Calculated properties

formula  symmetry  system  theory  remark  static dielectric constant  experiment
HfSn₃O₈  P4̄m2  -1% [001] uniaxial strain  DFT (r2SCAN)  -  9.5  -
KSrHgAs  F4̄3m  -  DFT-PBEsol  doubtful  40.2  -
NaTi2(AsO4)3  R-3c  -  DFT (r2SCAN)  has imaginary modes  15.5  -
KCu₂VS₄  Ama2  -  DFT (r2SCAN)  -  10.5  -
matlockite-type barium hydride bromide  -  -  r²SCAN and r²SCAN+rVV10  -  8.5  -
Ba₄BiInO₈  Cmmm  -  DFT (r2SCAN)  has imaginary modes  23.7  -
Rb₂NaZrOF₅  I4mm  -  r²SCAN+D3(BJ)-ATM  -  7.7  -
zincblende zinc sulfide  -  +2% [001] uniaxial strain  DFT (r2SCAN)  -  8.6  unstrained ZnS (F-43m): static permittivity = 8.9 (300 K, oscillator fit to infrared reflectivity)
Rb₂LiAlH₆  P3̄m1  -  DFT-PBEsol  -  7.8  -
SrGa2S4  Fddd  -  DFT (r2SCAN)  -  8.7  static permittivity = 14 (orthorhombic)
Sr2Cu3O4Cl2  I4/mmm  -  PBEsol+U  -  10.6  -
Sc4In3N7  R3m  -4.5% uniaxial strain along [0001]  DFT-PBEsol  -  40.3  -
MgGa₂Te₂Se₂  C2  -  r²SCAN and r²SCAN+rVV10  -  9.7  -
germanium disulfide  P4₂/nmc  -  r²SCAN and r²SCAN+rVV10  -  8.5  -
Zn₃Al₂S₆  R3  -  DFT (r2SCAN)  -  8.0  -
CaTeF6  Fm-3m  -  DFT (r2SCAN)  has imaginary modes  6.6  -
cesium peroxide  Cmce  [010] axis strained by +2.25%, remaining dimensions unchanged  GAM  doubtful  9.8  -
Sr₂MgSe₃  P3̄m1  -  DFT-PBEsol  -  13.7  -
TiPo₃O₈  Ia3̄  -  HSEsol  -  50.2  -
BaHAt  P4/nmm  -  DFT-PBEsol  -  10.5  -
KRb₂TlCl₆  R3̄  -  SG4  -  7.3  -
In₄S₃  Pnnm  -  r²SCAN and r²SCAN+rVV10  -  24.9  -
SrCdB₂O₅  C2/c  -  DFT (r2SCAN)  -  8.9  -
Bi₂GeO₅  C2/c  -  DFT (r2SCAN)  -  40.1  -